First-principles data

TiPO4 (I41/amd); r2SCAN; magnetic moment: 0.17 μB/atom
EuYBrF$_{4}$ (I4/mmm); r2SCAN; E$_{f}$: -3.92 eV per atom
sodium tetrachloroiodate (NaICl$_{4}$) (I4/mcm); r2SCAN, of the electrons alone, at long wavelengths; linear birefringence: 0.323; refraction index: 2.024
wurtz-kesterite Li$_{2}$ZnSnS$_{4}$; r2SCANh; calculated band-gap energy: 3.41 eV; vs experiment: band gap = 2.87 eV (powder, diffuse reflectance)
t-hafnium oxide; HSE06@PBE; calculated band-gap energy: 6.46 eV; vs experiment: HfO2 (phase not stated): band gap = 5.8 eV
IrBe2Zn (Fm-3m), element: Zn; a learned potential, harmonic, on a structure that the potential relaxed and DFT didn't; lowest Γ-point optical phonon frequency from a machine-learned potential (negative if imaginary): 160 1/cm; highest Γ-point phonon frequency without LO-TO splitting (machine-learning potential): 436 1/cm; lowest cell-doubling zone-boundary phonon frequency (MLIP, imaginary modes shown as negative): 59 1/cm; wavenumber of the largest imaginary mode from a machine-learned force field (written as negative, 0 if absent): 0 1/cm; phonon ω$_{max}$ (MLIP): 474 1/cm; average phonon frequency from a machine-learning interatomic potential: 271 1/cm
CdAl2GeN4 (I-42m); r2SCAN; E$_{f}$: -0.81 eV per atom
Pt$_{2}$AgZn intermetallic (P4/mmm); PBE; unit-cell parameter a: 2.862 Å; lattice parameter c: 7.611 Å; ρ$_{calc}$: 15.01 g/cm3; mean NN distance: 2.711 Å; shortest interatomic distance d$_{min}$: 2.661 Å